Calculated properties

crystal	space group	case	method	remark	result	expt.
interface between ScNi2Ga and GaN(0001)	-	-	DFT (r2SCAN)	-	areal energy density of the interface 1.11 J m-2	-
In0.25Al0.75As0.375P0.625/Al0.6875Ga0.3125As on GaAs(001)	-	-	HSE06+SOC	-	valence band step from the second layer to the first layer -0.273 eV; computed bandgap of the first layer 1.984 eV; computed bandgap of the second layer 1.954 eV	-
BaAg2SnSe4	No. 23	-	r2SCAN+rVV10	-	phonon free energy at 50 K 19 meV/atom; phonon free energy at 100 K 11 meV/atom; phonon free energy at 200 K -20 meV/atom; phonon free energy at 298 K -62 meV/atom; phonon free energy at 600 K -234 meV/atom; phonon free energy at 1000 K -523 meV/atom	-
lanthanum orthoarsenate	No. 88	-	r2SCAN+SOC	-	valence-band spin splitting 0.00 meV; linear spin-splitting coefficient for holes 0.00 eV Å; conduction-band spin splitting Δc 0.00 meV; spin-splitting parameter α of the conduction band 0.00 eV Å	-
NbPt8	I4/mmm	neutral Pt vacancy (next to 1 Nb and 11 Pt), 27-atom cell, Pt-rich	DFT (r2SCAN)	-	formation enthalpy 1.4 eV	-
YNi4Sn6	I-42m	(001) surface, 4.6 Å film	DFT (LDA)	-	DOS within ~0.2 eV of EF 0.866 states/eV per atom	-
Al2P2SnO8	P-3	-	HSEsol	-	computed band gap 0.0 eV	-
PbSeO4	P21/c	-	DFT (r2SCAN)	-	centroid of the Pb-projected phonon DOS 66 cm^-1; centroid of the Se-projected phonon DOS 328 cm^-1; centroid of the O-projected phonon DOS 417 cm^-1	-
CaAs3	No. 2	electrons as charge carriers	r2SCAN+SOC	The undoped crystal's own electrons and holes change the coefficient by 10 μV/K or more up to 10¹⁹ per cm³ at 300 K, up to 10²⁰ at 600 K and up to 10²⁰ at 900 K, and the second set's often at heavier doping and lower temperature too. Those values, of which some even have their sign reversed, hang on the overlap, and on giving electrons and holes the same relaxation time. r2SCAN can close a real gap	Seebeck coefficient at 600 K and a carrier concentration of 1e+18 cm⁻³ -3 uV/K; Seebeck coefficient at 600 K and a carrier concentration of 1e+19 cm⁻³ -23 uV/K; Seebeck coefficient at 600 K and a carrier concentration of 1e+20 cm⁻³ -95 uV/K	-
Ba8IrCu2	C2/m	-	r2SCAN+rVV10	-	computed band-gap energy (incl. SOC) 0.00 eV	-
C11H7AuIN	P-1	-	r2SCAN+rVV10	-	cell volume per atom 13 Å3/atom	volume 13.35 Å³/atom (296 K, diffraction)
MgSn(BO3)2	R-3	Li on Mg's site	hybrid DFT (HSE06)	further charges may be stable	charge-state transition level (0/-1) referenced to the VBM 0.78 eV; charge-state transition level (0/-1) under the CBM 5.06 eV	-
Cd5Te4S	No. 160	-	r2SCAN+rVV10	-	phonon free energy at 50 K 19 meV/atom; phonon free energy at 100 K 10 meV/atom; phonon free energy at 200 K -21 meV/atom; phonon free energy at 298 K -63 meV/atom; phonon free energy at 600 K -238 meV/atom; phonon free energy at 1000 K -529 meV/atom	-
TaBO4	I41/amd	at 300 K	DFT (r2SCAN)	-	median mean free path of heat-carrying phonons 180 nm; median speed of heat-carrying phonons 4.1 km/s; median lifetime of heat-carrying phonons 41 ps	-
LaNiPtAl5	No. 44	-	DFT (r2SCAN)	-	DOS at the Fermi level (SOC included) 0.29 per eV per atom; cohesive energy including spin-orbit coupling 4.74 eV/atom	-
HfCrAl	No. 74	-	DFT (r2SCAN)	-	Hf 5d PDOS per atom integrated over occupied states 3.0; Hf 5d-band center vs. EF (occupied states) -1.70 eV; Cr 3d PDOS per atom integrated over occupied states 5.0; Cr 3d-band center vs. EF (occupied states) -2.03 eV; Al 3p PDOS per atom integrated over occupied states 2.5; Al 3p-band center vs. EF (occupied states) -2.97 eV	-
RaAu2Br6	Immm	on the lattice of RaAu2Cl6	DFT-PBEsol	-	lowest zone-center optical phonon frequency (negative if imaginary) -42.68 cm^-1	-
MgAg2Ga8	No. 12	-	DFT (r2SCAN)	-	computed band gap 0.0 eV	-
Ga2Al5As2Sb5	R3m	+2.4% uniaxial strain along [0001], other dimensions held	DFT-PBEsol	-	lowest zone-center optical phonon frequency (negative if imaginary) 28.80 cm^-1	-
Co2NiCu	I-4m2	-	DFT-PBEsol	-	elastic stiffness constant C12 176.8 GPa; elastic stiffness constant C13 186.2 GPa; elastic stiffness constant C33 293.5 GPa; elastic stiffness constant C44 140.7 GPa; largest local magnetic moment (spin contribution) 1.704 μB; polycrystalline Poisson's ratio ν (Hill average) 0.312	-
LuScIn2N4	No. 139	at 8 GPa	PET-OMAD-S (machine-learned potential)	-	lowest zone-center optical phonon frequency (negative if imaginary) 133.0 cm^-1	-
La4ZnSe3	No. 139	-	r2SCAN+rVV10	-	single-crystal elastic constant C11 160 GPa; single-crystal elastic constant C12 22.3 GPa; single-crystal elastic constant C13 20.4 GPa; single-crystal elastic constant C33 157 GPa; single-crystal elastic constant C44 21.5 GPa; single-crystal elastic constant C66 22.0 GPa	-
ErAs on InGaP2(110)	-	-	r2SCAN with HSE06 band edges	this method failed a lab check: a barrier's change between two contacts on one III–V crystal; this method failed a lab check: a barrier's change between two nitrides or other such compounds on Si or Ge; 4f levels left out	n-SBH 0.84 eV; p-SBH 0.89 eV	-
rhabdophane-type lanthanum(III) phosphate	-	-	DFT (r2SCAN)	-	n (E ⊥ c) 1.639; refractive index for light polarized along the c axis 1.728	LaPO4 (monazite, P21/c): refractive index 1.787 (at 589 nm, middle principal value)
K2Ni2ZrS4	No. 2	-	hybrid DFT (HSE06)	-	magnitude of the largest Ni magnetic moment within atomic spheres 0.94 μB	-
Zr2Ni3In5	Cmc21	-	DFT (r2SCAN)	-	DOS(EF) 0.42 per eV per atom	-
Rb2BaAcF8	I-4m2	-	DFT (r2SCAN)	-	Drude plasma energy ħΩ_p 0.41 eV; root mean square (RMS) electron velocity on the Fermi surface 0.30 ×10⁵ m/s; ρλ 97.4 ×10⁻¹⁶ Ω m²; ωp,min 0.15 eV; ωp,max 0.50 eV; product of bulk resistivity and mean free path (ρ0λ) along the optimal axis 69.6 ×10⁻¹⁶ Ω m²	-
alpha-ditantalum carbide	-	-	DFT (r2SCAN)	-	lowest zone-center optical phonon frequency (negative if imaginary) 123.5 cm^-1	-
gadolinium hexaboride	No. 221	-	vdW-DF2	-	cell volume per atom 10 Å3/atom	volume 9.93 Å³/atom (diffraction)
C4H4N8O2	P21/c	-	r2SCAN+rVV10 shifted to the HSE06 gap	-	refractive index at 589 nm at 43° to the c axis 1.49; refractive index nb at 589 nm 1.91; n(589 nm) at 25° from the a axis 2.29	-
GaCrNbO6	No. 102	-	r2SCAN+U	-	cell volume per atom 10 Å3/atom	-
LiY2CuSe4(10-17) surface	No. 160	-	DFT (r2SCAN)	-	surface energy γ 0.5 J m-2	-